Calculated properties

hexagonal SrHfSi3O9 in P-6c2 | DFT-r2SCAN | theoretical minimum direct band gap: 5.58 eV | theoretical fundamental gap including spin–orbit effects: 5.40 eV
calciotantite (CaTa4O11), on the r2SCAN structure | an optimally tuned hybrid with spin-orbit coupling | theoretical minimum direct band gap: 5.71 eV; vs lab value: band gap 4.4 eV (powder)
orthorhombic Sr2MgSe3 in Pnma | r2SCAN+rVV10 | theoretical minimum direct band gap: 2.64 eV
TlReCl6 in C2/c | DFT-HSE06 | theoretical minimum direct band gap: 0.62 eV
cubic Ca6GeO8 in Fm-3m | r2SCANh | theoretical minimum direct band gap: 4.15 eV | theoretical fundamental gap including spin–orbit effects: 4.09 eV | density: 3.55 g/cc | energy relative to the most stable decomposition products: 72 meV atom⁻¹
orthorhombic CdInPS in Pmn21 | DFT-HSE06 | theoretical minimum direct band gap: 1.57 eV
monoclinic KRe2O4F7 in P2/c | r2SCAN+rVV10 | theoretical minimum direct band gap: 3.57 eV | theoretical fundamental gap including spin–orbit effects: 3.50 eV
trigonal Cs3CaGe2Cl9 in P-3m1 | DFT-HSE06 | theoretical minimum direct band gap: 3.31 eV | theoretical fundamental gap including spin–orbit effects: 3.26 eV
rhombohedral Na3CoIn3O8 in R-3m | DFT-HSE06 | theoretical minimum direct band gap: 2.90 eV
Li2Fe2SiO6 in C222 | DFT-HSE06 | theoretical minimum direct band gap: 4.54 eV
monoclinic Li3InBr6 in C2/c | DFT-HSE06 | theoretical minimum direct band gap: 3.98 eV | theoretical fundamental gap including spin–orbit effects: 3.84 eV
monoclinic YIn3Np2Te6 in C2/m | DFT-HSE06 | theoretical minimum direct band gap: 1.14 eV
Ba3ZnSi2 in P21/c | DFT-HSE06 | theoretical minimum direct band gap: 0.92 eV | theoretical fundamental gap including spin–orbit effects: 0.80 eV
orthorhombic Mg2TiSiN4 in Pmn21 | DFT-HSE06 | theoretical minimum direct band gap: 4.31 eV | theoretical fundamental gap including spin–orbit effects: 4.01 eV
orthorhombic CsB3H8 in Cmcm | DFT-r2SCAN | theoretical minimum direct band gap: 6.38 eV
tetragonal TlInSe2 in I4/mcm | r2SCAN0 | theoretical minimum direct band gap: 2.09 eV; vs lab value: smallest direct gap 1.36 eV (TlSe type, single crystal, forbidden direct transition, extrapolated to zero pressure, optical absorption)